Simulation summary

monoclinic Sc6S2Se2Te5 (#12), under 1 GPa
functional: PET-OMAD-S+D3(BJ) (machine-learned potential)
mean atomic volume: 23.7 A^3/atom

monoclinic C8H12Cu2O8P2 (#14)
functional: r2SCAN+rVV10
mean atomic volume: 9.2 A^3/atom
lab value: volume 9.40 Å³/atom (90 K, diffraction)

monoclinic Sc3C2 (#12)
functional: r²SCAN
mean atomic volume: 15.8 A^3/atom

trigonal NaAgCdSeS (#156)
functional: CHGNet 0.3.0 (machine-learned potential)
mean atomic volume: 23.7 A^3/atom

cubic TaNi3 (#223)
functional: PET-OMat-S (machine-learned potential)
mean atomic volume: 12.5 A^3/atom
lab value: TaNi3 (Pmmn): volume 12.34 Å³/atom (diffraction)

cubic ZrCoNiZn (#216), uniaxially strained by +0.5% along [111]
functional: LDA
mean atomic volume: 13.0 A^3/atom

monoclinic ZnBeTe2 (#8)
functional: r2SCAN+rVV10
mean atomic volume: 25.1 A^3/atom

tetragonal MgCd2ZnTe4 (#82), NM calculation
functional: r2SCAN+rVV10
mean atomic volume: 32.5 A^3/atom

Ge19P4Br4 (P-43n)
functional: r²SCAN
mean atomic volume: 21.2 A^3/atom

Cr2Mn3Al (P4/mmm), at 5 GPa
functional: rMS-RPBEl
mean atomic volume: 11.0 A^3/atom

trigonal Cs2Al2BiAsH2 (#156), 2/2 SL
functional: PET-MAD-S 1.6 (machine-learned potential)
mean atomic volume: 27.4 A^3/atom

anti-CdI2-type Ti2O (P-3m1)
functional: LDA
mean atomic volume: 11.6 A^3/atom

cubic Ba4SO3 (#215)
functional: B1WC
mean atomic volume: 28.3 A^3/atom

tetragonal Sr5Ni2Bi (#140)
functional: r²SCAN
mean atomic volume: 33.2 A^3/atom

rhombohedral Pb4S2SeTe (#160), 10% unlike-species pairs, R3m ordering
functional: SevenNet-0 (machine-learned potential)
mean atomic volume: 29.8 A^3/atom

rhombohedral Ta2VFe3 (#166), ↑↑ spin arrangement
functional: PBEsol
mean atomic volume: 12.9 A^3/atom

AcHgO6I (P312)
functional: r²SCAN
mean atomic volume: 15.7 A^3/atom

triclinic MgHgZn2Te2Se2 (#1)
functional: PBEsol
mean atomic volume: 27.6 A^3/atom

HfH2Te2 (C2/m)
functional: rev-vdW-DF2
mean atomic volume: 25.1 A^3/atom

monoclinic AgSn2As3 (#9)
functional: r2SCAN+rVV10
mean atomic volume: 27.4 A^3/atom

inverse Heusler Fe2CoSi (#216)
functional: r2SCAN+rVV10
mean atomic volume: 10.7 A^3/atom

trigonal Ca2SF2 (#164)
functional: HSE06
mean atomic volume: 17.4 A^3/atom

monoclinic Y4NiTeSe2 (#10)
functional: r2SCAN+rVV10
mean atomic volume: 24.9 A^3/atom

tetragonal Hf3Au2 (#139)
functional: r²SCAN
mean atomic volume: 20.0 A^3/atom